[LAK] zinc-blende HgSe in F-43m: isotropic shear modulus = 13.5 GPa, isotropic Young's modulus = 36.6 GPa, isotropic Poisson's ratio = 0.359, elastic constant C11 = 52.9 GPa, elastic constant C12 = 38.6 GPa, elastic constant C13 = 38.6 GPa; vs experiment: shear modulus 14.8 GPa (isotropic average of measured elastic constants), Poisson's ratio 0.361 (isotropic average of measured elastic constants), C11 59.5 GPa (single crystal, 298 K), C12 44 GPa (cubic)